{"compound": "Zr2RuGa3", "space_group": "P63/mmc", "method": "r2SCAN", "bulk modulus [GPa]": 151}
{"compound": "Ag2In2SiS6", "space_group": "Cc, no. 9", "method": "r2SCAN", "theoretical least direct gap [eV]": 1.45, "experiment": "optical gap 2.0 eV (single crystal, 300 K, at fixed absorption level 300 cm-1, optical transmission)"}
{"compound": "α-cadmium sulfate", "space_group": "Pmn21, no. 31", "method": "a hybrid's calculation of manganese's light (HSE06 ΔSCF on r2SCAN+U's structure, scaled to measurement)", "energy of Mn²⁺'s emission [eV]": 2.254}
{"compound": "ZrO2 (zirconia)", "space_group": "Pnma, no. 62", "method": "r2SCAN", "bulk over shear modulus": 2.13, "longitudinal sound speed [km/s]": 6.70, "transverse sound speed [km/s]": 3.60, "mean sound speed [km/s]": 4.02, "Debye temperature [K]": 525, "minimum lattice thermal conductivity [W/(m K)]": 1.5, "experiment": "ZrO2 (phase not stated): longitudinal speed of sound 7020 m/s (ceramic, sample density 5.70 g/cm3), transverse speed of sound 3660 m/s (ceramic, sample density 5.70 g/cm3)"}
{"compound": "Ca2NiRhGa", "space_group": "Imm2, no. 44", "method": "r2SCAN", "states at the Fermi level per eV per atom of its element (Ca 3d)": 0.25, "states at the Fermi level per eV per atom of its element (Ni 3d)": 0.46, "states at the Fermi level per eV per atom of its element (Rh 4d)": 0.43, "states at the Fermi level per eV per atom of its element (Ga 4s)": 0.048, "states at the Fermi level per eV per atom of its element (Ga 4p)": 0.58}
{"compound": "RbTlGa2Cl8", "space_group": "R-3, no. 148", "method": "r2SCAN+rVV10", "volume [Å³/atom]": 29}
{"compound": "ZrTiIr2As2", "space_group": "Pm", "method": "r2SCAN", "theoretical least direct gap with spin-orbit coupling [eV]": 0.73}
{"compound": "Sr3InN", "space_group": "C2/m", "method": "r2SCAN+rVV10", "electrons outside the atoms per formula unit": 0.13}
{"compound": "ordered Ga0.875Al0.125N", "space_group": "P3m1, no. 156", "method": "PBEsol", "lowest optical phonon at the zone centre (negative if imaginary) [cm⁻¹]": 60.22, "mean lattice thermal conductivity at 300 K [W/(m K)]": 146.5, "lattice thermal conductivity across the c axis at 300 K [W/(m K)]": 170.5, "lattice thermal conductivity along the c axis at 300 K [W/(m K)]": 98.50, "mean lattice thermal conductivity at 300 K with a single isotope of each element [W/(m K)]": 168.4}
{"compound": "ErFeGa5", "space_group": "P4/mmm, no. 123", "method": "HSE06", "theoretical band gap [eV]": 0.0}
{"compound": "LuScCF2", "space_group": "C2/m", "method": "BEEF-vdW", "volume [Å³/atom]": 14}
{"compound": "BaSr3Pd", "space_group": "Pm-3m, no. 221", "method": "r2SCAN", "Poisson's ratio (Hill average)": 0.267, "longitudinal speed of sound in a polycrystal [km/s]": 3.023, "transverse speed of sound in a polycrystal [km/s]": 1.704, "elastic Debye temperature [K]": 156.8}